First-principles data

We ran HSE06 on orthorhombic iron ditelluride (under 3 GPa) and found that its calculated minimum direct band gap is 1.417 eV.

When Li3Sb (Pm-3n) is calculated with r²SCAN, the calculated minimum direct band gap is 0.845 eV. In experiments on Li3Sb (Fm-3m), the smallest direct gap is 3.1 eV (film, optical).

We ran HSE06+D3(BJ) on hexagonal WMo3S2Se6 (P-6m2) and found that its calculated minimum direct band gap is 1.056 eV.

When trigonal Al6PAs2Sb3 (P3m1) (biaxially strained by +1.5% in the (0001) plane) is calculated with revTPSS, the calculated minimum direct band gap is 0.458 eV.

We ran LDA on AgBO2 (C2/c) and found that its calculated minimum direct band gap is 1.696 eV.

When triclinic HfZr2S5Te (P1) (biaxially strained by +1% in the (001) plane) is calculated with LDA, the calculated minimum direct band gap is 1.077 eV.

We ran HSE06 on tetragonal copper aluminum diselenide (P42/m) (biaxially strained by +1.5% in the (001) plane) and found that its calculated minimum direct band gap is 4.072 eV, its strain energy is 0.467 meV/atom and its mean in-plane stress (negative in compression) is 0.166 GPa. In experiments on unstrained CuAlSe2 (I-42d), the band gap is 2.67 eV (295 K).

When hexagonal zinc telluride (P63mc) (biaxially strained by +2.4% in the (10-10) plane) is calculated with HSE06, the calculated minimum direct band gap is 1.949 eV. In experiments on ZnTe (P63mc), the band gap is 2.3 eV (nanostructure, micro-photoluminescence of single nanowires at room temperature).

We ran evGW@r2SCAN on monoclinic In3Al2PSb4 (C2) (biaxially strained by +3% in the (001) plane) and found that its calculated minimum direct band gap is 0.831 eV.

We ran HSE06 on rhombohedral HgHfN2 (R-3m) and found that its calculated minimum direct band gap is 2.502 eV.

When orthorhombic Zn3GeS4 (Pmm2) is calculated with r²SCAN, the calculated minimum direct band gap is 1.966 eV.

We ran r2SCAN+rVV10 on monoclinic ZnBi2F8 (C2/m) and found that its calculated minimum direct band gap is 5.221 eV.

We ran N12 on monoclinic Sn4PbGeS2Te4 (Cm) and found that its calculated minimum direct band gap is 0.442 eV.

We ran r2SCAN+SOC on trigonal CsPbTlCl6 (P312) and found that its calculated minimum direct band gap is 2.536 eV.

When orthorhombic silicon diselenide (Ibam) (under 6 GPa) is calculated with GW (G0W0@HSE06), the calculated minimum direct band gap is 3.009 eV.

When rhombohedral LiSc2TaO6 (R3) (biaxially strained by +0.75% in the (0001) plane) is calculated with optPBE-vdW, the calculated minimum direct band gap is 4.155 eV.

We ran LDA on monoclinic Te2O2SeS (Pm) ((001) biaxial strain, ε_∥ = +2%, ε_⊥ = 0) and found that its calculated minimum direct band gap is 1.390 eV.

We ran r2SCANh on monoclinic Tl2Rb2TeSe (C2/c) and found that its calculated minimum direct band gap is 1.360 eV.

We ran mBJ on HgZn2S3 (R3m) and found that its calculated minimum direct band gap is 1.919 eV.

When delafossite CuAlO2 (R-3m) (-3% biaxial strain in the (11-20) plane, other dimensions held) is calculated with HSE06, the calculated minimum direct band gap is 3.897 eV.

When rhombohedral Li2AgBiBr6 (R3) (in the Li2AgBiCl6 lattice) is calculated with r²SCAN, the calculated minimum direct band gap is 3.125 eV.

We ran WC on tetragonal Mg4ZnO5 (I4/m) (biaxially strained by +1.5% in the (100) plane) and found that its calculated minimum direct band gap is 3.704 eV.

When monoclinic MgGeP2O8 (C2/m) is calculated with B3PW91, the calculated minimum direct band gap is 5.872 eV.

When monoclinic AsOF (Cc) (biaxially strained by +1% in the (100) plane) is calculated with HSE06+D3, the calculated minimum direct band gap is 5.643 eV and the hole conductivity effective mass (directional harmonic mean) is 1.638 mₑ.